Computed values

crystal  space group  system  method  calculated electronic band gap [eV]  measured
NpRh2Ge2  No. 139  -  r2SCAN meta-GGA  0.00  -
Rb2Cd2Si2O7  No. 162  -  an optimally tuned hybrid with spin-orbit coupling  5.55  -
lithium zinc nitride  No. 216  -  DFT-LDA  0.99  band gap 1.98 eV (photoacoustic spectroscopy)
gallium(III) arsenide  -  at 8 GPa  PBE0@PBE  2.51  GaAs (F-43m) at ambient pressure: band gap 1.42 eV (300 K)
CeMo2O7  No. 139  -  r2SCAN+U  0.00  -
strontium zinc oxide  No. 62  -  HSE06 hybrid DFT  3.85  SrZnO2 (Pnma): band gap 3.95 eV (nanostructure, optical absorption edge)
hexagonal close-packed metallic lithium  -  -  WC  0.00  Li (bcc, Im-3m): band gap 0 eV (a metal, no gap)
antifluorite rubidium selenide  No. 225  (001) in-plane biaxial strain of +2.4%, no out-of-plane cell relaxation  DFT (PBE)  1.70  -
copper  -  (001) in-plane biaxial strain of -2.25%, no out-of-plane cell relaxation  DFT-LDA  0.00  unstrained Cu (Fm-3m): band gap 0 eV (a metal, no gap)
LiAl5O8  No. 53  -  RPBE  5.21  -
BaCa(BO3)F  P-62m  -  DD-r2SCANH with spin-orbit coupling  6.63  -
zinc phosphorus triselenide  No. 148  -  DD-RSH-CAM with spin-orbit coupling  2.55  -
InSbNAs  No. 156  -  DFT-LDA  0.00  -
C54 titanium disilicide  -  (001) plane strained biaxially by +1%  BLYP  0.00  unstrained TiSi2 (Fddd): band gap 0 eV (a metal, no gap)
cristobalite-type boron arsenate  -  (001) in-plane biaxial strain of +1.5%, no out-of-plane cell relaxation  DFT (PBEsol)  4.32  -
hexagonal palladium monotelluride  -  -  PW91  0.00  band gap 0 eV (NiAs type, a metal, no gap)
wurtzite zinc telluride  -  -  PBE0@PBE  2.92  ZnTe (P63mc): band gap 2.3 eV (nanostructure, micro-photoluminescence of single nanowires at room temperature)
YbGa4  No. 139  -  r2SCAN meta-GGA  0.00  -
KH2Cl3  No. 44  start: r²SCAN  GW (G0W0 from r2SCAN)  8.91  -
zinc germanium nitride  No. 166  (0001) plane strained biaxially by -1.2%  mBJ  2.40  unstrained ZnGeN2 (Pna21): band gap 3.3 eV (approximate value)
BaSrTi2O6  Pmm2  -  DD-r2SCANH with spin-orbit coupling  3.96  Ba0.5Sr0.5TiO3 (alloy, Pm-3m): optical gap 3.96 eV (film)
ordered Mg0.75Zn0.25O  No. 123  -  HSE06 hybrid DFT  4.46  -
tetragonal calcium acetylide  -  -1.5% [110] uniaxial strain  PBE0@PBE  3.27  -
MgAl2F8  No. 21  -  HSE06 hybrid DFT  9.34  -